DFT results

DFT (r2SCAN) gives FeCo8 (space group I4/mmm) a bulk modulus K of 205 GPa.
DFT (PBEsol) predicts that MgPtCuGa (space group F-43m) has a bulk modulus K of 135 GPa.
DFT (r2SCAN) gives LaBi3Sn3Se3S9 (space group R3c) a bulk modulus K of 31 GPa.
r2SCAN+rVV10 gives C28H18Cl6 (space group P-1) a bulk modulus K of 12 GPa.
DFT (r2SCAN) predicts that Zr₂SnSb₃ (space group P4̄m2) has a bulk modulus K of 91 GPa.
DFT (r2SCAN) gives ordered GeTe₀.₅Se₀.₅ (space group R3̄m) a bulk modulus K of 57 GPa. In experiments on GeTe0.5Se0.5 (alloy, R3m), the bulk modulus is 43 GPa (synchrotron powder XRD in a diamond anvil cell).
vdW-DF gives Cu3PSe4 (space group I-42m) a bulk modulus K of 51 GPa.
r2SCAN+rVV10 predicts that Y₂Bi₄O₈Te (space group I4/mmm) has a bulk modulus K of 64 GPa.
PET-OMat-S (machine-learned potential) gives Cd₄SnS₄Te (space group R3m) a bulk modulus K of 58 GPa.
rev-vdW-DF2 gives TePCl (space group P3m1) a bulk modulus K of 36 GPa.
r2SCAN+rVV10 predicts that Y5AsTe5 (space group C2/m) has a bulk modulus K of 56 GPa.
DFT (PBEsol) predicts that PtCoAl (space group P6₃/mmc) has a bulk modulus K of 205 GPa.
PET-OMat-S (machine-learned potential) predicts that LuCu₅ (space group P6/mmm) has a bulk modulus K of 115 GPa.
DFT (r2SCAN) predicts that Sc₃AsS (space group Pnma) has a bulk modulus K of 88 GPa.
DFT (r2SCAN) gives W₂₆C₂₇ (space group Amm2) a bulk modulus K of 381 GPa.
r2SCAN+U gives BaNiB2O5 (space group P1) a bulk modulus K of 57 GPa.
DFT (r2SCAN) gives SrCaPdAg (space group Amm2) a bulk modulus K of 41 GPa.
r2SCAN+rVV10 gives LaSe2 (space group P21/c) a bulk modulus K of 68 GPa.
DFT (r2SCAN) predicts that alpha-SrGe(PO₄)₂ has a bulk modulus K of 86 GPa.
DFT (PBEsol) predicts that Nb₁₀PtAu (space group P1̄) has a bulk modulus K of 199 GPa.
DFT (r2SCAN) gives La3Rh4P4 (space group Immm) a bulk modulus K of 137 GPa.
DFT (r2SCAN) predicts that MnMoN₂ (space group Pbcm) has a bulk modulus K of 252 GPa.
DFT (r2SCAN) gives SrGe₇P₁₂ (space group R3̄) a bulk modulus K of 49 GPa.
r2SCAN+U gives CaMnSnO₄ (space group Imma) a bulk modulus K of 129 GPa.
DFT (PBEsol) predicts that Zn2SnSiO6 (space group R3) has a bulk modulus K of 217 GPa.
hybrid DFT (HSE06) gives Ba₃Sr₂N₂S₂ (space group Cm) a bulk modulus K of 41 GPa.
DFT (r2SCAN) predicts that BaMnGe₂S₆ (space group C2/c) has a bulk modulus K of 46 GPa.
DFT (PBEsol) gives ordered BaLaSb₀.₂₅As₀.₇₅ (space group Amm2) (remark: doubtful: it relaxed to a cell whose proportions differ from the given one's by over 8%) a bulk modulus K of 37 GPa.
DFT (r2SCAN) gives Ni₁₇S₁₈ (space group R3̄m) a bulk modulus K of 108 GPa.
DFT (r2SCAN) gives Pd₆PtZn (space group Fm3̄m) a bulk modulus K of 192 GPa.
r2SCAN+U gives FeGa₂VO₆ (space group C2/c) a bulk modulus K of 171 GPa.
DFT (PBEsol) predicts that TiPd2Zn3 (space group P4mm) has a bulk modulus K of 142 GPa.